[r2SCAN] Pb₃SnS₄ (lead tin sulfide) (space group No. 65): formation energy = -0.6 eV per atom
[r2SCAN+U + SOC] InTiF₅ (indium titanium fluoride) (space group No. 71), electrons as charge carriers (remark: The electrons are so heavy that they may hop rather than move in bands, which the calculation assumes): Seebeck coefficient at 300 K (doping 1e+18 per cm³) = -762 μV/K, Seebeck coefficient at 300 K (doping 1e+19 per cm³) = -564 μV/K, Seebeck coefficient at 300 K (doping 1e+20 per cm³) = -365 μV/K, Seebeck coefficient at 300 K (doping 1e+21 per cm³) = -166 μV/K
[r2SCAN+rVV10] Bi₃InO₇ (bismuth indium oxide) (space group No. 20): volume = 14 Å³ per atom
[r2SCAN+rVV10] InZrI₆ (indium zirconium iodide) (space group No. 5): exfoliation energy = 12.1 meV/Å², exfoliation energy = 71 meV/atom, exfoliation energy from a better stacking = 12.5 meV/Å²
[r2SCAN+rVV10] ZnIn₂TeS₃ (space group No. 10), at 600 K: median speed (heat carriers along the worst direction) = 1.3 km/s, median lifetime (heat carriers along the worst direction) = 39 ps
[r2SCAN] TlIn₂AlF₆ (thallium indium aluminum fluoride) (space group No. 2): distance to the next valence band = 0.70 eV
[r2SCAN] dhcp aluminum (remark: metallic, and in good metals electrons carry most of the heat): bulk over shear modulus = 2.15, longitudinal sound speed = 7.27 km/s, transverse sound speed = 3.90 km/s, mean sound speed = 4.35 km/s, Debye temperature = 515 K, minimum lattice thermal conductivity = 1.3 W/(m K); vs expt.: Al (Fm-3m): longitudinal speed of sound = 6.42 km/s (298 K), transverse speed of sound = 3000 m/s, or 3 km/s, mean speed of sound = 3.42 km/s (Debye average of CRC Handbook measured speeds); Al (phase not stated): Debye temperature = 405 K (78 to 293 K, diffraction, x-ray Debye-Waller factor)
[r2SCAN+U] CuZn(SeO3)2 (space group P21/c): other spins edge below the valence band top = 0.02 eV, other spins edge above the conduction band bottom = 2.55 eV